DFT results

r2SCAN run on Chevrel LiMo6S8 finished: shear modulus = 30.1 GPa, Young's modulus = 79.3 GPa, Poisson ratio = 0.31, density = 5.10 g/cm³, hydrostatic bulk modulus = 69.4 GPa, universal anisotropy index = 1.7
r2SCAN+rVV10 run on orthorhombic GaAl2Sb3 (Pmn21, #31) finished: shear modulus = 33 GPa, Young's modulus = 83 GPa
r2SCAN run on tetragonal ordered Ba0.75Ca0.25F2 (I4/mmm, #139) finished: shear modulus = 27.5 GPa, Young's modulus = 72.3 GPa, Poisson ratio = 0.32, density = 4.62 g/cm³, hydrostatic bulk modulus = 66.1 GPa, universal anisotropy index = 0.03
r2SCAN+U run on triclinic La2MgMoO6 (P-1, #2) finished: shear modulus = 65 GPa, Young's modulus = 172 GPa
r2SCAN run on hexagonal CaO (calcia) (P63/mmc, #194) finished: shear modulus = 36.1 GPa, Young's modulus = 96.1 GPa, Poisson ratio = 0.33, density = 2.84 g/cm³, hydrostatic bulk modulus = 93.6 GPa, universal anisotropy index = 3.5 [observed: CaO (Fm-3m): Young's modulus 181 GPa (polycrystal, 273 K), Poisson's ratio 0.21 (isotropic average of measured elastic constants), bulk modulus 111.2 GPa (powder); CaO (rock salt, Fm-3m): shear modulus 74 GPa (273 K, Hill average of single-crystal constants, ultrasonic pulse), density 3.3453 g/cm³ (299 K, X-ray density)]
r2SCAN run on monoclinic CaMnCoAs2 (Cm, #8) finished: shear modulus = 24.9 GPa, Young's modulus = 65.0 GPa, Poisson ratio = 0.31, density = 5.02 g/cm³, hydrostatic bulk modulus = 55.5 GPa, universal anisotropy index = 3.0
r2SCAN run on orthorhombic RbGa3O5 (P212121, #19) finished: shear modulus = 34 GPa, Young's modulus = 91 GPa
r2SCAN run on rhombohedral Mg3Si9B36C (R3m, #160) finished: shear modulus = 128 GPa, Young's modulus = 306 GPa, Poisson ratio = 0.20, density = 2.51 g/cm³, hydrostatic bulk modulus = 168 GPa, universal anisotropy index = 0.27
r2SCAN run on cubic Hf3Pd3Sb4 (I-43d, #220) finished: shear modulus = 49.9 GPa, Young's modulus = 133 GPa, Poisson ratio = 0.33, density = 10.8 g/cm³, hydrostatic bulk modulus = 128 GPa, universal anisotropy index = 0.03
r2SCAN run on BaSrZn2SnSi (P3m1) finished: shear modulus = 32.1 GPa, Young's modulus = 78.1 GPa, Poisson ratio = 0.22, density = 5.02 g/cm³, hydrostatic bulk modulus = 44.7 GPa, universal anisotropy index = 0.28
r2SCAN+rVV10 run on monoclinic CaSn2GeTe4 (P2/m, #10) finished: shear modulus = 29.4 GPa, Young's modulus = 73.0 GPa, Poisson ratio = 0.24, density = 5.82 g/cm³, hydrostatic bulk modulus = 46.8 GPa, universal anisotropy index = 2.2
r2SCAN run on tetragonal MnFe8 (I4/mmm, #139) finished: shear modulus = 59 GPa